Ni3V2O8 (orthorhombic kagome staircase, Cmce, Z = 4, 300 K, Cmca setting, powder XRD) was studied experimentally, and its unit cell volume equals 556 Å³.
SnPt3 (Pm-3m, Z = 1, diffraction) was studied experimentally, and its unit cell volume equals 64 Å³.
Pu5Pt3 (Mn5Si3 type, P63/mcm, 16 atoms per cell, single crystal, X-ray diffraction) was studied experimentally, and its unit cell volume equals 380 Å³.
As measured, ZnSnAs2 (I-42d, Z = 4, diffraction) is found to have a unit cell volume of 401 Å³.
As measured, CeFe4P12 (Im-3, Z = 2, single crystal, 300 K, synchrotron X-ray azimuthal scan) is found to have a unit cell volume of 473 Å³.
As measured, AuAl2 (cF12, Fm-3m, Z = 4) is found to have a unit cell volume of 216 Å³.
Be3Al2Si6O18 (beryl, P6/mcc, 58 atoms per cell, single crystal, anhydrous, synthetic, X-ray diffraction) was studied experimentally, and its unit cell volume equals 675 Å³.
As measured, Mn3O4 (hausmannite, I41/amd, 28 atoms per cell) is found to have a unit cell volume of 314 Å³.
CoMnSb (half-Heusler, F-43m, 12 atoms per cell) was studied experimentally, and its unit cell volume equals 202 Å³.
As measured, Ca3SiO (Imma, Z = 4, single crystal, 295 K, single-crystal XRD) is found to have a unit cell volume of 419 Å³.
As measured, CaSO4 (γ (soluble anhydrite), P6222, 18 atoms per cell) is found to have a unit cell volume of 268 Å³.
ZnHgC4S4N4 (I-4, Z = 2, 293 K, diffraction) was studied experimentally, and its unit cell volume equals 546 Å³.
As measured, CsDySiS4 (P212121, Z = 4, powder XRD refinement) is found to have a unit cell volume of 744 Å³.
In2O3 (C-rare earth, Ia-3, 80 atoms per cell, 298 K) was studied experimentally, and its unit cell volume equals 1040 Å³.
As measured, BaZnSbF (P4/nmm, 8 atoms per cell, 293 K, diffraction) is found to have a unit cell volume of 193 Å³.
As measured, BiCuSeO (tetragonal ZrCuSiAs type, P4/nmm, Z = 2, 300 K, powder XRD) is found to have a unit cell volume of 137 Å³.